Calculated properties

formula	symmetry	case	method	remark	result	experimental value
YSbO₄	P2₁/c	-	HSE06	-	calculated band-gap energy 4.35 eV	-
Cr₅CsS₈	C2/m	S-site Se (site 1 of 4), 1/16 substitution	PBEsol	not the ground state	total magnetization of the cell 30 μ_B; largest single-site spin moment (m_max) 2.773 μ_B	-
InNd₂Ge₂	P4/mbm	-	r²SCAN	-	N_5d(E_F) of Nd in states/(eV·Nd atom) 0.52; N_5s(E_F) of In in states/(eV·In atom) 0.23; N_5p(E_F) of In in states/(eV·In atom) 0.21; N_4s(E_F) of Ge in states/(eV·Ge atom) 0.052; N_4p(E_F) of Ge in states/(eV·Ge atom) 0.20	-
Li6TeO6	R-3	-	HSE06	-	calculated smallest direct gap 5.461 eV	-
Al₂CuMo	Cmmm	neutral Mo-on-Cu antisite defect, 32-site supercell	HSE06	-	density of electronic states g(E) within roughly 0.4 eV on either side of the Fermi level 0.312 states/eV per atom	-
InRuSc₂	P4/mmm	-	PBEsol	-	atomic volume 18.8 Å³ per atom	volume = 19.23 Å³/atom (293 K, diffraction)
Al₂Cd₃Si₃O₁₂ garnet	-	-	r²SCAN	-	mean vibrational wavenumber of the Cd sublattice 135 cm-1; mean vibrational wavenumber of the Al sublattice 403 cm-1; mean vibrational wavenumber of the Si sublattice 575 cm-1; mean vibrational wavenumber of the O sublattice 507 cm-1	-
UHICl	R3m	-	r2SCAN+rVV10	-	average QTAIM charge of U 1.90 e; average QTAIM charge of H -0.60 e; average QTAIM charge of I -0.57 e; average QTAIM charge of Cl -0.72 e	-
Ti3Rh2Cu2Al	Pmm2	+1.6% biaxial strain in the (001) plane	r²SCAN	-	calculated band-gap energy 0.00 eV	-
CdGa4As4S	R3m	C on As's site, site 3a at 0 0 0.25	r2SCAN with HSE06 band edges	-	acceptor ionization energy (-1/0) 0.04 eV; charge-state transition level (-1/0) under the CBM 1.20 eV	-
LaAsO₄(001) surface	I4₁/a	top layer 2 O, then LaAs, from the bulk band edges	r²SCAN	-	surface electron affinity 2.50 eV	-
NbAgS₃	Cmcm	-	r²SCAN	without LO-TO splitting	highest optical phonon frequency at Γ 373 cm-1	-
AgOCN	P2₁/m	holes	r2SCAN + spin-orbit coupling	-	absolute Seebeck coefficient S(T = 900 K) at doping level N = 1e+18 cm⁻³ 783 μV K⁻¹; absolute Seebeck coefficient S(T = 900 K) at doping level N = 1e+19 cm⁻³ 585 μV K⁻¹; absolute Seebeck coefficient S(T = 900 K) at doping level N = 1e+20 cm⁻³ 387 μV K⁻¹; absolute Seebeck coefficient S(T = 900 K) at doping level N = 1e+21 cm⁻³ 194 μV K⁻¹	-
cubic AlAs (110)/tetragonal ZnGeAs₂ (110) heterojunction	-	-	r2SCAN+rVV10	not checked against measurements	valence band offset ΔE_v (positive if lower in ZnGeAs₂) -0.62 eV; conduction band offset ΔE_c (positive if lower in ZnGeAs₂) 0.45 eV	-
Al₄CuPd₅	P4/mmm	-	r²SCAN	-	principal EFG component V_zz at the Cu site 0.53 ×10²¹ V/m²; Cu quadrupolar asymmetry parameter η_Q 0.00; magnitude of C_Q(Cu) 2.84 MHz; highest NQR transition frequency for Cu 1.42 MHz	-
MoK₂O₄	C2/m	-	r²SCAN	-	principal EFG component V_zz at the Mo site -3.01 ×10²¹ V/m²; Mo quadrupolar asymmetry parameter η_Q 0.48; magnitude of C_Q(Mo) 1.60 MHz; highest NQR transition frequency for Mo 0.462 MHz	field gradient asymmetry = 0.65 (for Mo, by magic-angle-spinning NMR, on a powder), quadrupole coupling = 1.26 MHz (for Mo, for ⁹⁵Mo, by magic-angle-spinning NMR, on a powder)
FeNbSi	Pnma	-	r²SCAN	-	d ln M/d ln V 1.72; K 181 GPa	-
Sn₆RhLa₂	Amm2	-	r²SCAN	-	calculated E_gap with SO coupling 0.00 eV	-
orthorhombic PtGe (001) on cubic LiCl (100)	-	-	r2SCAN+rVV10	this method failed a lab check: work of separation	W_sep 0.238 J/m2	-
Ga₂Ni₄YLa₂	C2/m	-	r²SCAN	-	principal EFG component V_zz at the La site 7.42 ×10²¹ V/m²; La quadrupolar asymmetry parameter η_Q 0.21; magnitude of C_Q(La) 37.0 MHz; highest NQR transition frequency for La 7.88 MHz; principal EFG component V_zz at the Y site -7.66 ×10²¹ V/m²; Y quadrupolar asymmetry parameter η_Q 0.43	-
Ni₅P₄O₁₆	P1̄	-	r2SCAN+U	-	single-crystal elastic constant C11 152 GPa; single-crystal elastic constant C12 59.5 GPa; single-crystal elastic constant C13 44.9 GPa; single-crystal elastic constant C22 182 GPa; single-crystal elastic constant C23 52.3 GPa; single-crystal elastic constant C33 147 GPa	-
La2Ni3RuGe4	P-4m2	-	r²SCAN	-	single-crystal elastic constant C11 217 GPa; single-crystal elastic constant C12 72.1 GPa; single-crystal elastic constant C13 95.8 GPa; single-crystal elastic constant C33 182 GPa; single-crystal elastic constant C44 81.5 GPa; single-crystal elastic constant C66 60.4 GPa	-
FeSr₂SbO₆	C2/m	-	r2SCAN+U	-	absolute local spin moment on Fe including SOC 4.01 μ_B	-
C₂₂H₄F₈O₂	P1̄	-	r2SCAN+rVV10	-	energy offset between the first and second valence bands 0.06 eV	-